Simulation summary

At the HSE level, CsCoPO4 (P21/c) shows a largest unsigned sphere-projected magnetic moment among cobalt sites of 2.53 Bohr magnetons. At the HSE level, TlPaVO5 (C2/c) shows a largest unsigned sphere-projected magnetic moment among vanadium sites of 0.71 Bohr magnetons. At the HSE level, La2AlVO6 (P21/c) shows a largest unsigned sphere-projected magnetic moment among vanadium sites of 1.50 Bohr magnetons. According to HSE, Nd2Cu(SO4)2(TeO3)2 (P-1) (remark: 4f moments left out) has a largest unsigned sphere-projected magnetic moment among copper sites of 0.76 Bohr magnetons. In the lab, La3Ni2O7 (Cmcm) shows an ordered moment of 0.66 μB (powder, for Ni, 4 K, muon spin rotation). According to HSE, tetragonal bilayer Ruddlesden–Popper La3Ni2O7 has a largest unsigned sphere-projected magnetic moment among nickel sites of 1.43 Bohr magnetons. According to HSE, Mn(HF2)2 (Fddd) has a largest unsigned sphere-projected magnetic moment among manganese sites of 4.39 Bohr magnetons. At the HSE level, BaAuS6 (P-1) shows a largest unsigned sphere-projected magnetic moment among sulfur sites of 0.11 Bohr magnetons. At the HSE level, NaMnPuBr6 (P-31c) shows a largest unsigned sphere-projected magnetic moment among plutonium sites of 4.79 Bohr magnetons and a largest unsigned sphere-projected magnetic moment among manganese sites of 4.56 Bohr magnetons. According to HSE, Ac3Re2O10 (C2/m) has a largest unsigned sphere-projected magnetic moment among rhenium sites of 0.17 Bohr magnetons. According to HSE, K3Sc3MoO8 (C2/m) has a largest unsigned sphere-projected magnetic moment among molybdenum sites of 1.09 Bohr magnetons. At the HSE level, Li2IrCl6 (R-3) shows a largest unsigned sphere-projected magnetic moment among iridium sites of 0.61 Bohr magnetons. According to HSE, Mg6GaO8 (Fm-3m) has a largest unsigned sphere-projected magnetic moment among oxygen sites of 0.16 Bohr magnetons. At the HSE level, MnTiO4 (P21/c) shows a largest unsigned sphere-projected magnetic moment among manganese sites of 2.58 Bohr magnetons. According to HSE, CsKMnI4 (P21/m) has a largest unsigned sphere-projected magnetic moment among manganese sites of 4.49 Bohr magnetons. According to HSE, Mn3OF5 (C2/m) has a largest unsigned sphere-projected magnetic moment among manganese sites of 4.23 Bohr magnetons. At the HSE level, Cs3TlMn2Cl9 (P-3m1) shows a largest unsigned sphere-projected magnetic moment among manganese sites of 4.40 Bohr magnetons and a largest unsigned sphere-projected magnetic moment among thallium sites of 0.24 Bohr magnetons. According to HSE, KMgMnCl5 (C2/c) has a largest unsigned sphere-projected magnetic moment among manganese sites of 4.34 Bohr magnetons.